{"compound": "TiTa5C6", "space_group": "P-3m1", "method": "PET-OMat-S (machine-learned potential)", "formation energy per atom [eV/atom]": -0.70}
{"compound": "rhombohedral NiSiF6", "space_group": "R-3", "system": "at 600 kelvin", "method": "r2SCAN+U", "lattice thermal conductivity along the a axis [W m⁻¹ K⁻¹]": 4.0, "LTC along the b-axis [W m⁻¹ K⁻¹]": 4.0, "κL along c [W m⁻¹ K⁻¹]": 5.3}
{"compound": "orthorhombic CeAmZr2O7", "space_group": "Imma", "method": "r2SCAN+U", "minimum zirconium–oxygen bond distance d_min [Å]": 2.10, "minimum americium–oxygen bond distance d_min [Å]": 2.31, "minimum cerium–oxygen bond distance d_min [Å]": 2.33}
{"compound": "pyrochlore Nd2Sn2O7", "method": "r²SCAN", "ε∞ (r2SCAN)": 4.16}
{"compound": "Nb3Ru", "space_group": "Fm-3m", "method": "r²SCAN", "DOS at the Fermi level [per eV per atom]": 0.57}
{"compound": "ZB GaAs", "method": "GGA-PBEsol", "directionally averaged lattice thermal conductivity κL at room temperature [W m⁻¹ K⁻¹]": 37.82, "isotopically pure lattice thermal conductivity κ_pure at room temperature, averaged over x, y and z [W m⁻¹ K⁻¹]": 38.60, "experiment": "thermal conductivity 0.44 W/(cm K) (zincblende, 300 K)"}
{"compound": "orthorhombic Sr4Ni", "space_group": "Cmce", "method": "r2SCAN+rVV10", "elastic stiffness constant C44 [GPa]": 6.2, "elastic stiffness constant C55 [GPa]": 9.4, "elastic stiffness constant C66 [GPa]": 7.0}
{"compound": "chalcopyrite CdSiAs2", "method": "r2SCANh", "total (electronic + ionic) dielectric constant": 12.9}
{"compound": "(010)-oriented monoclinic DyP5 surface", "space_group": "P2_1/m", "system": "top layer DyP, then P, from the bulk band edges", "method": "HSE", "remark": "4f levels left out", "E_vac − E_CBM [eV]": 4.00}
{"compound": "hexagonal Ti6BTe2", "space_group": "P-62m", "method": "r²SCAN", "reflectance dip wavelength [nm]": 440, "R at the reflectance dip [%]": 46}
{"compound": "2D heterostructure LaOCl/GaTe", "method": "HSE06 with r2SCAN's spin-orbit shift", "theoretical Eg(GaTe) [eV]": 2.11, "theoretical Eg(LaOCl) [eV]": 5.90}
{"compound": "hexagonal TmFe6Sn6", "space_group": "P6/mmm", "method": "r²SCAN", "average interband ε₂ between 800 and 2500 nm": 36}
{"compound": "Nb4W2Ta3", "space_group": "P-3m1", "method": "GGA-PBEsol", "remark": "doubtful", "DOS within ~0.2 eV of EF [states/eV per atom]": 0.982}
{"compound": "monoclinic Y8NiPd2", "space_group": "C2/m", "method": "r²SCAN", "Bader partial charge averaged over Y sites [e]": 1.08, "Bader partial charge averaged over Ni sites [e]": -2.92, "Bader partial charge averaged over Pd sites [e]": -2.87}
{"compound": "rhombohedral YCu4ZnGa2", "space_group": "R-3m", "method": "r²SCAN", "hyperbolic bandwidth [eV]": 0.00, "average interband ε₂ between 800 and 2500 nm": 44}
{"compound": "orthorhombic Sr2YGaS5", "space_group": "Cmc2_1", "method": "r²SCAN", "bulk/shear modulus ratio": 1.81, "longitudinal sound velocity vL [km s⁻¹]": 4.73, "speed of sound (transverse waves) [km s⁻¹]": 2.67, "average acoustic velocity [km s⁻¹]": 2.97, "ΘD [K]": 306, "minimum lattice thermal conductivity [W m⁻¹ K⁻¹]": 0.67}
{"compound": "orthorhombic VSi2", "space_group": "Fddd", "system": "at the lattice parameters of TiSi2", "method": "HSE", "lowest ω_opt(Γ) (< 0 if imaginary) [cm⁻¹]": 166.8}
{"compound": "monoclinic Cu2CdSiSe2S2", "space_group": "C2", "method": "r²SCAN", "Raman shift of the strongest line [cm⁻¹]": 302, "strongest Raman peak area as % of total spectral area": 31, "scattering efficiency per unit path length and solid angle of the strongest Raman peak [×10⁻⁹ per cm per sr]": 3000, "total Raman scattering efficiency [×10⁻⁹ per cm per sr]": 9600, "mean optical dielectric constant": 7.55}
{"compound": "(001)-oriented tetragonal SrMgZnGe2 surface", "space_group": "I-4m2", "system": "top layer half a plane of Sr, then Ge", "method": "r²SCAN", "vacuum work function [eV]": 2.56}
{"compound": "(11-22)-oriented hexagonal LaHTe surface", "space_group": "P-6m2", "method": "r²SCAN", "γ_surf [J m⁻²]": 0.79}
{"compound": "rhombohedral Ca2HfZrO6", "space_group": "R3", "method": "r²SCAN", "volumetric mass density [g/cm³]": 5.46, "energy above the convex hull of competing phases [meV per atom]": 24, "atomization energy per atom [eV/atom]": 6.93}
{"compound": "tetragonal V3Al", "space_group": "P4/mmm", "system": "Fe-on-vanadium substitution (9-fold site), site fraction 1/24", "method": "GGA-PBEsol", "ΔE_sub [eV]": 0.03}
{"compound": "tetragonal Sn3GeO8", "space_group": "P-4m2", "system": "under biaxial strain of -2% in the (110) plane", "method": "HSE", "theoretical energy gap [eV]": 3.00}
{"compound": "rhombohedral CoGeF6", "space_group": "R-3", "system": "at 300 kelvin", "method": "r2SCAN+U", "median mean free path of heat-carrying phonons [nm]": 22, "median vg (heat carriers) [km s⁻¹]": 3.2, "median lifetime of heat-carrying phonons [ps]": 6.9}
{"compound": "CuAu (101)–MoC (10−10) interface", "method": "r2SCAN+rVV10", "interfacial work of separation [J m⁻²]": 2.97, "work of adhesion Wad (at most 2γ_metal) [J m⁻²]": 2.81, "wetting angle [degrees]": 0, "equilibrium interfacial distance d0 [Å]": 1.82}
{"compound": "rhombohedral MgTe", "space_group": "R3m", "method": "r2SCAN+rVV10", "mean atomic volume [A^3/atom]": 33.4, "experiment": "MgTe (P63mc): volume 33.00 Å³/atom (diffraction)"}
{"compound": "Ca2TaMoO6", "space_group": "P21/c", "method": "r2SCAN+U", "magnitude of e²qQ/h at the Mo site [MHz]": 0.634, "highest-frequency Mo NQR line [MHz]": 0.176, "zz component of the Ta electric-field-gradient tensor in its principal axis system [×10²¹ V/m²]": -4.66, "ηQ(Ta)": 0.87, "magnitude of e²qQ/h at the Ta site [MHz]": 358, "highest-frequency Ta NQR line [MHz]": 70.3}
{"compound": "tetragonal SiSe2", "space_group": "I4/mcm", "method": "r2SCAN+rVV10 and r2SCAN", "Fröhlich α (electrons)": 0.524, "conduction-band polaron binding energy [meV]": 26, "electron effective mass including polaronic renormalisation [m_e]": 0.63, "hole Fröhlich parameter αh": 0.833, "binding energy E_pol of a hole polaron [meV]": 42, "hole polaron effective mass [m_e]": 1.7}
{"compound": "orthorhombic Ca2SiS4", "space_group": "Pnma", "system": "N-on-S substitution, 4c lattice site at (0.05, 0.25, 0.72) in reduced coordinates", "method": "r2SCAN with HSE06 band edges", "number of unpaired electrons in the +2 charge state": 1, "number of unpaired electrons in the +1 charge state": 0.00, "number of unpaired electrons in the 0 charge state": 1, "number of unpaired electrons in the -1 charge state": 0.00}
{"compound": "orthorhombic Ti3W2Re3", "space_group": "Immm", "method": "r²SCAN", "magnetic moment [μ_B/atom]": 0.00}
{"compound": "tetragonal MnNiCu2", "space_group": "I4/mmm", "method": "r²SCAN", "average atomic basin volume of manganese from Bader analysis [Å³]": 10.7, "average atomic basin volume of nickel from Bader analysis [Å³]": 12.4, "average atomic basin volume of copper from Bader analysis [Å³]": 12.0}
{"compound": "Fe2Rh4Pt3", "space_group": "P-1", "method": "r²SCAN", "N(EF) including spin-orbit coupling [per eV per atom]": 1.09, "spin-orbit-corrected cohesive energy E_coh [eV/atom]": 5.21}